DFT results

When Hf6Zr2N (P-3m1) is calculated with PBEsol, quasi-harmonic to first order, at constant pressure, the constant-pressure heat capacity at 300 K calculated with PBEsol is 214.2 J/(mol K).
When LiZnSb (F-43m) (element: Sb) is calculated with PBEsol, harmonic, at constant volume, the isochoric heat capacity at T = 298 K from harmonic lattice dynamics (DFT-PBEsol) is 70.2 J/(mol K).
We ran PET-MAD, anharmonic (SCPH), at 300 K, on a structure that the potential relaxed and DFT didn't on CsNaSiF6 (F-43m) (temperature: 300) and found that its SCPH atomic volume at 300 K using a machine learning interatomic potential is 16.78 Å3/atom and its MLP-based SCPH phonon entropy Sph at 300 K is 225.0 J/(mol K).
When diamond cubic Si (Fd-3m) (at 4 GPa) is calculated with GGA-PBE, the Grüneisen parameter at 300 K is 0.316, the constant-pressure heat capacity (Cp) at 300 K is 19.71 J/(mol K) and the entropy at 298.15 K is 19.19 J/(mol K). When Si (Fd-3m) at ambient pressure is measured, the Grüneisen parameter is 0.45 (298 K) and the standard entropy is 18.7 J/(mol K) (298.2 K, heat capacity integration). When Si (fcc, Fd-3m) at ambient pressure is measured, the heat capacity is 19.7 J/(mol K) (293 K).
We ran GGA-PBEsol on rock-salt BaO (Fm-3m) (at 6 GPa) and found that its constant-pressure heat capacity (Cp) at 300 K is 46.92 J/(mol K) and its entropy at 298.15 K is 69.10 J/(mol K). Measurements on BaO (Fm-3m) at ambient pressure find a heat capacity of 45.26 J/(mol K) (298 K) and a standard entropy of 70.42 J/(mol K) (298 K).
We ran PET-OMAD, harmonic (on a structure that the potential relaxed and DFT didn't) on CsSrAs (P-62m) (element: Sr) and found that its first phononic band gap edge ratio from a machine-learned interatomic potential (upper/lower, 1 when there is no gap) is 1.12, its zero-point energy from a machine-learned potential is 15.2 meV/atom, its vibrational entropy at 298 K from a machine-learning potential is 154.5 J/(mol K), its constant-volume heat capacity CV at 298 K (MLIP, harmonic approximation) is 73.8 J/(mol K) and its strontium phonon band centre from a machine-learned interatomic potential is 88 cm^-1.
We ran GGA-PBEsol on diamond (C) and found that its mean linear expansion coefficient α at 300 K is 1.033 ppm/°C, its Grüneisen parameter at 300 K is 0.753, its constant-pressure heat capacity (Cp) at 300 K is 6.296 J/(mol K) and its entropy at 298.15 K is 2.351 J/(mol K). Measurements on C (Fd-3m) find a linear thermal expansion coefficient of 1 10⁻⁶/K (diamond, below 500 C), a Grüneisen parameter of 1.1 (diamond, 293 K, from expansion), a heat capacity of 6.113 J/(mol K) (diamond, 298 K) and a standard entropy of 0.566 cal/(mol K) (diamond, 298 K).
When ThBN (Cmcm) (element: B) is calculated with PET-MAD, harmonic, on a structure that the potential relaxed and DFT didn't, the first phononic band gap edge ratio from a machine-learned interatomic potential (upper/lower, 1 when there is no gap) is 1.75, the zero-point energy from a machine-learned potential is 71.7 meV/atom, the vibrational entropy at 298 K from a machine-learning potential is 59.7 J/(mol K), the boron phonon band centre from a machine-learned interatomic potential is 573 cm^-1, the force constant averaged over B atoms (ML potential) is 236 N/m and the 1D u_rms (B, 0 K, ML potential) is 0.0558 Å.
When alpha-NaFeO2-type KBiS2 is calculated with PET-OMAD-S (machine-learned potential), the entropy at 298.15 K is 152.96 J/(mol K).
When NaBa3SbO6 (R-3c) (element: Sb) is calculated with r2SCAN, harmonic, at constant volume, the harmonic phonon specific heat Cph at 298 K using the r2SCAN functional is 232 J/(mol K).
We ran r2SCAN, quasi-harmonic to first order, at constant pressure on SrHF (P-62m) and found that its r2SCAN isobaric heat capacity at 300 K is 57.3 J/(mol K).
We ran GGA-PBEsol on GaAl2P2As (I-4m2) and found that its lowest q = 0 optical phonon frequency ν_opt (minus sign if imaginary) is 90.62 cm^-1, its average ε∞ is 9.565, its mean linear expansion coefficient α at 300 K is 3.896 ppm/°C, its Grüneisen parameter at 300 K is 0.558, its constant-pressure heat capacity (Cp) at 300 K is 129.42 J/(mol K) and its entropy at 298.15 K is 150.84 J/(mol K).
When TaOsSb (F-43m) is calculated with a learned potential, quasi-harmonic to first order, at constant pressure, on a structure that the potential relaxed and DFT didn't, the MLIP-predicted specific heat at constant pressure at 300 K is 71.4 J/(mol K).
We ran a learned potential, quasi-harmonic to first order, at constant pressure, on a structure that the potential relaxed and DFT didn't on YZr3P4 (Pm-3m) and found that its MLIP-predicted specific heat at constant pressure at 300 K is 180.0 J/(mol K).
When TaSb2 (C2/m) is calculated with PBEsol, quasi-harmonic to first order, at constant pressure, the constant-pressure heat capacity at 300 K calculated with PBEsol is 72.9 J/(mol K).
When rock-salt KBr is calculated with PET-OMAD-S (machine-learned potential), the mean linear expansion coefficient α at 300 K is 42.92 ppm/°C, the Grüneisen parameter at 300 K is 1.656, the constant-pressure heat capacity (Cp) at 300 K is 52.24 J/(mol K) and the entropy at 298.15 K is 97.82 J/(mol K). As measured, it has a linear thermal expansion coefficient of 43 10⁻⁶/K (293 to 333 K), a Grüneisen parameter of 1.45 (298 K, thermodynamic Grüneisen parameter), a heat capacity of 12.82 cal/(mol K) (298 K) and a standard entropy of 95.9 J/(mol K) (cubic, 298 K).
We ran a learned potential, harmonic, at constant volume, on a structure that the potential relaxed and DFT didn't on CaSiO3 (Cmcm) and found that its constant-volume heat capacity CV at 298 K (MLIP, harmonic approximation) is 85.0 J/(mol K). In the lab, CaSiO3 (phase not stated) shows a heat capacity of 85.27 J/(mol K) (single crystal, 298 K).
When Lu4Pd3 (I4/mmm) is calculated with a learned potential, harmonic, at constant volume, on a structure that the potential relaxed and DFT didn't, the constant-volume heat capacity CV at 298 K (MLIP, harmonic approximation) is 171.5 J/(mol K).
When HfZrN (Cmmm) is calculated with a learned potential, harmonic, on a structure that the potential relaxed and DFT didn't, the first phononic band gap edge ratio from a machine-learned interatomic potential (upper/lower, 1 when there is no gap) is 1.73, the zero-point energy from a machine-learned potential is 52.0 meV/atom and the vibrational entropy at 298 K from a machine-learning potential is 74.7 J/(mol K).
We ran PET-OMAD-S (machine-learned potential) on TiSi3C4 (P3m1) and found that its entropy at 298.15 K is 86.00 J/(mol K).
When hcp Y (P63/mmc) is calculated with PET-OMAD-S (machine-learned potential), the lowest q = 0 optical phonon frequency ν_opt (minus sign if imaginary) is 94.01 cm^-1, the mean linear expansion coefficient α at 300 K is 6.592 ppm/°C, the Grüneisen parameter at 300 K is 0.551, the constant-pressure heat capacity (Cp) at 300 K is 24.54 J/(mol K) and the entropy at 298.15 K is 44.93 J/(mol K). In the lab, Y (P63/mmc) shows a linear thermal expansion coefficient of 10.6 10⁻⁶/K (hcp, 298 K), a Grüneisen parameter of 0.89, a heat capacity of 26.4 J/(mol K) (298 K) and a standard entropy of 44.4 J/(mol K) (298.15 K, evaluated compilation).
When spinel ZnCo2O4 is calculated with PBEsol, harmonic, the top-to-bottom frequency ratio of the lowest-lying gap in the PBEsol phonon spectrum (1 when there is no gap) is 1, the E_ZPE from PBEsol phonons is 78.9 meV/atom, the S_vib (298 K, PBEsol) is 100.8 J/(mol K) and the isochoric heat capacity at T = 298 K from harmonic lattice dynamics (DFT-PBEsol) is 122.5 J/(mol K).
We ran PET-OMAD-S (machine-learned potential) on B2 PdBe and found that its mean linear expansion coefficient α at 300 K is 11.77 ppm/°C, its Grüneisen parameter at 300 K is 1.912, its constant-pressure heat capacity (Cp) at 300 K is 43.40 J/(mol K) and its entropy at 298.15 K is 48.40 J/(mol K).
When LaIr2 (Fd-3m) is calculated with GGA-PBEsol, the lowest q = 0 optical phonon frequency ν_opt (minus sign if imaginary) is 57.34 cm^-1, the mean linear expansion coefficient α at 300 K is 7.843 ppm/°C, the Grüneisen parameter at 300 K is 2.089, the constant-pressure heat capacity (Cp) at 300 K is 75.33 J/(mol K) and the entropy at 298.15 K is 128.88 J/(mol K).
We ran GGA-PBEsol on 2H delafossite AgInO2 and found that its lowest q = 0 optical phonon frequency ν_opt (minus sign if imaginary) is 28.87 cm^-1, its mean linear expansion coefficient α at 300 K is 6.433 ppm/°C, its linear thermal expansion coefficient perpendicular to the c axis at 300 K is 8.271 ppm/°C, its αc at 300 K is 2.758 ppm/°C, its Grüneisen parameter at 300 K is 0.975 and its constant-pressure heat capacity (Cp) at 300 K is 83.04 J/(mol K).
When GaAl3(AsO4)4 (I-4) is calculated with r2SCAN, harmonic, at constant volume, the harmonic phonon specific heat Cph at 298 K using the r2SCAN functional is 403 J/(mol K).
When ilmenite-type MgSnO3 (R-3) is calculated with PBEsol, quasi-harmonic to first order, at constant pressure, with the electrons' part, if any, the constant-pressure heat capacity at 300 K calculated with PBEsol is 96.5 J/(mol K).
When RbScS2 (R-3m) is calculated with GGA-PBEsol, the entropy at 298.15 K is 127.20 J/(mol K).
We ran a learned potential, quasi-harmonic to first order, at constant pressure, on a structure that the potential relaxed and DFT didn't on Zr5NiBi3 (P63/mcm) and found that its MLIP-predicted specific heat at constant pressure at 300 K is 219.6 J/(mol K).
When PrCu2In (Fm-3m) is calculated with PBEsol, harmonic, at constant volume, the isochoric heat capacity at T = 298 K from harmonic lattice dynamics (DFT-PBEsol) is 97.2 J/(mol K).
When zinc-blende GaSb (F-43m) is calculated with GGA-PBEsol, the mean linear expansion coefficient α at 300 K is 6.401 ppm/°C, the Grüneisen parameter at 300 K is 0.723, the constant-pressure heat capacity (Cp) at 300 K is 47.78 J/(mol K) and the entropy at 298.15 K is 77.44 J/(mol K). As measured, GaSb (F-43m) has a linear thermal expansion coefficient of 6.9 10⁻⁶/K (zincblende, 300 K), a Grüneisen parameter of 0.75 (high-temperature value, thermal expansion), a heat capacity of 11.6 cal/(mol K) (298 K, calorimetry) and a standard entropy of 77.36 J/(mol K) (298 K).
We ran DFT-LDA on rock-salt CaSe and found that its mean linear expansion coefficient α at 300 K is 13.63 ppm/°C, its Grüneisen parameter at 300 K is 1.454, its constant-pressure heat capacity (Cp) at 300 K is 48.18 J/(mol K) and its entropy at 298.15 K is 67.62 J/(mol K). In the lab, it shows a heat capacity of 11.5 cal/(mol K) (298.15 K) and a standard entropy of 67 J/(mol K) (B1, 298.15 K).